Compound & Space group & System & Method & Remark & Result & measured \\
\hline
lutetium iodide & R-3 & - & r²SCAN with spin–orbit coupling & - & hole-band spin splitting 0.00 meV; valence-band spin-splitting coefficient α 0.00 eV Å; CB spin splitting 0.00 meV; conduction-band spin-splitting coefficient α 0.00 eV Å & - \\
Ca2LaS3 & P-3m1 & - & r2SCAN & - & wavenumber of the lowest-lying optical phonon at the Brillouin zone centre (negative if imaginary) 105.3 cm-1 & - \\
B2NP & P3m1 & - & PBEsol & - & wavenumber of the lowest-lying optical phonon at the Brillouin zone centre (negative if imaginary) 265.6 cm-1; average κL at room temperature 54.16 W/mK; lattice thermal conductivity perpendicular to the c axis at room temperature 51.22 W/mK; lattice thermal conductivity parallel to c (300 K) 60.03 W/mK; orientation-averaged phonon thermal conductivity at room temperature for isotopically pure material 56.45 W/mK & - \\
Zr2IrAl3 & P63/mmc & - & r2SCAN & - & zirconium electric field gradient (Vzz) 1.54 ×10²¹ V/m²; Zr quadrupolar asymmetry parameter ηQ 0.00; magnitude of e²qQ/h at the Zr site 6.56 MHz; highest ν_NQR(Zr) 1.97 MHz; aluminum electric field gradient (Vzz) -1.49 ×10²¹ V/m²; Al quadrupolar asymmetry parameter ηQ 0.20 & - \\
zinc-blende cadmium telluride & F-43m & - & HSE06+D3 & - & mean atomic volume 33.5 Å^3/atom & volume 34.01 Å³/atom (diffraction) \\
CuBa2LiAs2 & P-6m2 & - & HSE06 & - & theoretical direct band gap 1.11 eV; theoretical band gap with SOC 1.00 eV & - \\
Bi2AuPd & P-3m1 & - & r2SCAN & - & Tc with μ* = 0.10 1.3 K; Tc with μ* = 0.16 0.46 K & - \\
CdZn4Se4Te & Imm2 & at 2 GPa & HSE06 & without LO-TO splitting & highest-frequency Γ mode without LO–TO splitting 237 cm-1 & - \\
CsTa6Nb12C9O6 & P-31m & - & r2SCAN & - & density 8.42 g cm⁻³; E_hull (compound itself excluded from the hull) 41 meV atom⁻¹; cohesion energy 7.45 eV per atom; total DOS at the Fermi energy 0.26 per eV per atom & - \\
inverse perovskite lithium barium fluoride & - & - & r2SCAN & - & modulus of rigidity 49.2 GPa; elastic modulus (E) 123 GPa; transverse contraction ratio 0.24; density 5.29 g cm⁻³; B 80.1 GPa; universal elastic anisotropy (AU) 0.02 & shear modulus 45.9 GPa (Voigt average of measured elastic constants), Poisson's ratio 0.244 (cubic, 293 K, Hill average of single-crystal elastic constants, ultrasonic pulse), density 5.237 g/cm³ (single crystal, 293 K, X-ray density), bulk modulus 74.24 GPa (single crystal, 293 K, adiabatic, ultrasonic pulse) \\
CuSiSbS & R3m & - & r2SCAN & - & theoretical bandgap 0.45 eV & - \\
CaMg3Ag2 & P63/mmc & - & r2SCAN & - & formation energy from the elements -0.18 eV per atom & - \\